Computed values

crystal	space group	case	functional	result	measured
tetragonal AuTlTe2	P4/mbm	-	PBE	E_f -0.18 eV per atom	-
orthorhombic Cd2PI	Pna21	-	the learned potential PET-MAD, at its own relaxed structure and not DFT's	volume V after geometry optimisation with a machine-learned force field 32.37 Å3/atom; MLIP formation energy (MLIP-relaxed structures) -0.403 eV per atom; ML-potential decomposition energy (negative if stable, all structures relaxed with the same potential) -21 meV atom⁻¹	-
orthorhombic ZnMg3O4	Cmmm	-	a calculation of effective masses (r2SCAN on HSE06's structure, without spin-orbit coupling)	minimum eigenvalue of the hole effective-mass tensor 2.30 m_e; largest principal effective mass of holes 4.78 m_e; vertical energy spacing from the valence band edge to the next band below 0.01 eV; minimum energy separation to the next conduction band for states near the CBM 3.59 eV; smallest separation ΔE_min to the next band for near-edge hole states 0.00 eV	-
tetragonal Ag2CoTi	P4mm	on the lattice of TiCoCu2	PW91	DOS within ~0.2 eV of EF 0.503 states/eV per atom; mean carrier speed at the Fermi energy 3.441 10⁵ m/s	-
HfZrO4	Pmmn	-	HSE06@PBE	calculated lowest direct band-gap energy E_dir 6.273 eV	-
hexagonal NiScP	P-62m	-	r2SCAN	E_f -1.23 eV per atom	-
monoclinic BaS2	C2/c	-	r2SCAN+rVV10 with independent particles and HSE06's gap, at long wavelengths	static birefringence Δn (IPA) 0.341; long-wavelength refractive index (IPA) 2.17	-
tetragonal CoRuSi2	P4/mmm	-	PBE	DOS within ~0.2 eV of EF 0.480 states/eV per atom; mean carrier speed at the Fermi energy 3.799 10⁵ m/s	-
FeSi-type OsSi	-	-	r2SCAN	mean atomic volume 13.5 Å3/atom	volume 13.22 Å³/atom (diffraction)
cubic Al2Nb3C	P4132	-	r2SCAN	root-mean-square band velocity at EF 3.01 10⁵ m/s	-
orthorhombic Sn2CaF6	Pnnm	-	PBE	mean atomic volume 25.8 Å3/atom	Sn2CaF6 (P-1): volume 16.73 Å³/atom (diffraction)
Co	-	film, in (0001) orientation,, about 14 Å thick, with Pd for the outermost Co	revPBE	DOS within ~0.2 eV of EF 1.023 states/eV per atom; degree of spin polarisation around EF -65.24 %; maximum atom-resolved spin moment 1.849 Bohr magnetons	-